crystal	space group	system	theory	remark	result	measured
MgZr(BO₃)₂	R3̄	-	r2SCAN meta-GGA	-	incompressibility 149 GPa	-
bismuth palladium oxide (Bi₂PdO₄)	P4/ncc	-	r2SCAN meta-GGA	-	principal EFG component Vzz at the Bi site -56.0 ×10²¹ V/m²; EFG asymmetry parameter η at the Bi site 0.56; magnitude of the Bi quadrupole coupling constant 571 MHz; highest zero-field quadrupole resonance frequency of the Bi nuclei 92.7 MHz; principal EFG component Vzz at the O site -6.27 ×10²¹ V/m²; EFG asymmetry parameter η at the O site 0.32	-
rubidium neptunium oxide (Rb₆NpO₆)	R3̄	-	r2SCAN meta-GGA	-	calculated minimum direct band gap 1.72 eV; calculated energy gap including spin-orbit interaction 1.60 eV	-
Tl3Cu4USe6	P21/c	-	r2SCAN meta-GGA	-	distance between the nearest copper and selenium atoms 2.43 Å; distance between the nearest uranium and selenium atoms 2.75 Å; distance between the nearest thallium and selenium atoms 3.03 Å	-
barium magnesium silicide (BaMg₅Si₃)	Cmcm	-	HSE06 + SOC	-	undoped electrical conductivity over relaxation time along the c axis at 300 K 0.39 ×10¹⁸ per Ω m s; undoped electrical conductivity over relaxation time along the c axis at 600 K 1.9 ×10¹⁸ per Ω m s; undoped electrical conductivity over relaxation time along the c axis at 900 K 4.2 ×10¹⁸ per Ω m s	-
WMoRu₅Ir intermetallic	C2	-	DFT (PBEsol)	-	E_f -0.15 eV per atom	-
MgMn₅Ti(PO₄)₆	P1	-	r²SCAN+U	-	principal EFG component Vzz at the Mg site 0.58 ×10²¹ V/m²; EFG asymmetry parameter η at the Mg site 0.99; magnitude of the Mg quadrupole coupling constant 2.80 MHz; highest zero-field quadrupole resonance frequency of the Mg nuclei 0.741 MHz; principal EFG component Vzz at the Ti site -1.27 ×10²¹ V/m²; EFG asymmetry parameter η at the Ti site 0.30	-
barium gadolinium boride (BaGdB₁₂)	P4/mmm	-	r2SCAN meta-GGA	-	worst-axis ρ0λ 52.6 ×10⁻¹⁶ Ω m²	-
CaTi2O4-type MgCr₂O₄	-	-	optB86b-vdW	-	single-crystal elastic constant C33 370 GPa; single-crystal elastic constant C44 120 GPa; single-crystal elastic constant C66 123 GPa	-
Nb₄Pt₅Sn₅ intermetallic	I4̄	-	r2SCAN meta-GGA	-	4d orbital population per Nb atom (occupied states) 4.1; centre of gravity of the occupied Nb 4d states with respect to the top of the valence band -2.29 eV; 5d orbital population per Pt atom (occupied states) 8.8; centre of gravity of the occupied Pt 5d states with respect to the top of the valence band -3.99 eV; 5s orbital population per Sn atom (occupied states) 1.4; centre of gravity of the occupied Sn 5s states with respect to the top of the valence band -7.40 eV	-
bismuth zirconium sulfide (BiZrS₂)	R3̄m	-	r2SCAN meta-GGA	-	ωp 5.13 eV; root-mean-square Fermi velocity 7.11 ×10⁵ m/s; resistivity–mean free path product (ρλ) 14.4 ×10⁻¹⁶ Ω m²; lowest Drude plasma frequency 4.32 eV; ωp,max 5.49 eV; resistivity × MFP along the best axis 12.9 ×10⁻¹⁶ Ω m²	-
scandium platinum boride (ScPt₂B)	P6₂22	-	r2SCAN meta-GGA	-	elastic constant C11 277 GPa; elastic constant C12 152 GPa; elastic constant C13 151 GPa; elastic constant C33 253 GPa; elastic constant C44 43.1 GPa	-
calcium iridium gallium oxide (Ca₂IrGaO₆)	C2/m	ε_biax = +0.75% in the (010) plane	HSE06 hybrid DFT	-	net spin moment 0.20 μB per atom	-
bismuth gallium oxide (Bi₃Ga₅O₁₂)	Ia3̄d	interstitial bismuth, growth conditions most conducive to defect formation	r²SCAN with HSE06 band edges	further charges may be stable	ΔHf (EF = E_VBM + Eg/2) 5.75 eV	-
SrAuAl2	Cmcm	-	r2SCAN meta-GGA	-	λ at the reflectance dip 580 nm; reflectivity at the dip 47 %	-
Mg2CdZn2Se5	R3m	+1.5% biaxial strain in the (0001) plane	rVV10	-	calculated Eg (direct) 0.928 eV	-
Hf₄BiSbP₂	P6̄m2	-	r2SCAN meta-GGA	-	shear modulus 72.5 GPa; elastic modulus 182 GPa; Poisson ratio (ν) 0.26; density 11 g/cm³; bulk modulus under hydrostatic loading 124 GPa; elastic anisotropy index Aᵁ 0.68	-
zinc blende MgO	-	-	DFT (PBEsol)	without LO-TO splitting	highest phonon wavenumber at q = 0 (without LO–TO splitting) 495 cm-1	MgO (rocksalt, Fm-3m): highest zone-centre phonon 396 cm⁻¹ (single crystal, 300 K, infrared spectroscopic ellipsometry)
MgPt₆Bi intermetallic	P4/mmm	-	r2SCAN meta-GGA	-	a 4.010 Å; c-axis lattice parameter 8.123 Å	-
yttrium copper oxide (YCu₇O₁₂)	Im3̄	-	r2SCAN meta-GGA	-	lattice vibrational free energy at 50 K 69 meV atom⁻¹; lattice vibrational free energy at 100 K 68 meV atom⁻¹; lattice vibrational free energy at 200 K 61 meV atom⁻¹; lattice vibrational free energy at 298 K 47 meV atom⁻¹; lattice vibrational free energy at 600 K -32 meV atom⁻¹; lattice vibrational free energy at 1000 K -191 meV atom⁻¹	-
hafnium tantalum boride (HfTa₃B₄)	Pmm2	-	r2SCAN meta-GGA	-	bare Drude plasma energy 4.05 eV; smallest eigenvalue of the unscreened plasma frequency tensor 3.18 eV; ħω of the lowest plasmon 22.45 eV; solar energy absorption of an opaque layer 46 %; daylight transmission at 10 nm thickness 26 %; width of the photon-energy range with hyperbolic dispersion 0.00 eV	-
cesium rubidium cerium chloride (CsRb₂CeCl₆)	P2₁/c	-	r²SCAN+U	-	5p orbital population per Cs atom (occupied states) 6.0; centre of gravity of the occupied Cs 5p states with respect to the top of the valence band -8.04 eV; 4p orbital population per Rb atom (occupied states) 6.0; centre of gravity of the occupied Rb 4p states with respect to the top of the valence band -10.62 eV; 5d orbital population per Ce atom (occupied states) 1.5; 4f orbital population per Ce atom (occupied states) 1.2	-
NaAgO	Cmme	-	DFT (PBEsol)	without LO-TO splitting	highest phonon wavenumber at q = 0 (without LO–TO splitting) 476 cm-1	-
Li₂MgIr intermetallic	P4̄3m	-	r2SCAN meta-GGA	-	volume 14.6 Å^3/atom	-